First-principles data

TaZrB4 (P6/mmm) was studied in DFT-HSE06, where its calculated band gap equals 0.00 eV.

tetragonal Ce2O2Te (I4/mmm, tetragonal) was studied in DFT-PBEsol, where its calculated band gap equals 0.00 eV. In experiments on Ce2O2Te (I4/mmm), the band gap is 2.1 eV (powder, diffuse reflectance).

Within HISS, Sr2Ni2SnSi3 (Cm) (+1.5% uniaxial strain along [100]) is found to have a calculated band gap of 0.00 eV.

triclinic C14H11CrNO2 (P-1, triclinic) was studied in DFT-HSE06, where its calculated band gap equals 2.77 eV.

Within r²SCANh, orthorhombic CoHoO3 (Pnma, orthorhombic) (remark: 4f levels left out) is found to have a calculated band gap of 2.50 eV.

CsNO3-II was studied in DFT-PBE, where its calculated band gap equals 3.36 eV.

Within DFT-HSE06, tetragonal URb2Se2Br2 (I4/mmm, tetragonal) is found to have a calculated band gap of 1.86 eV.

Within DFT-HSE06, monoclinic Ca3N4 (C2/m, monoclinic) is found to have a calculated band gap of 0.41 eV.

C15H14O7 (P21) was studied in DFT-HSE06, where its calculated band gap equals 4.44 eV.

Within DFT-HSE06, cubic In2Rh6C (Fm-3m, cubic) is found to have a calculated band gap of 0.00 eV.

δ-Er2S3 was studied in B3LYP (remark: 4f levels left out), where its calculated band gap equals 2.89 eV. Experimentally, it has a band gap of 2.58 eV (monoclinic, single crystal).

monoclinic Na3CaCO7P (P2_1/m, monoclinic) was studied in DFT-HSE06, where its calculated band gap equals 6.20 eV.

Within DFT-HSE06, Y2ZnSe4 (Fd-3m) is found to have a calculated band gap of 1.06 eV.

Within DFT-HSE06, orthorhombic perovskite CrYbO3 is found to have a calculated band gap of 3.57 eV.

MnCrS4 (P-6m2) (1 + 1 superlattice) was studied in PBEsol+DMFT, where its calculated band gap equals 0.00 eV.

monoclinic Zn3Ag2Mg (C2/m, monoclinic) was studied in DFT-r2SCAN, where its calculated band gap equals 0.00 eV.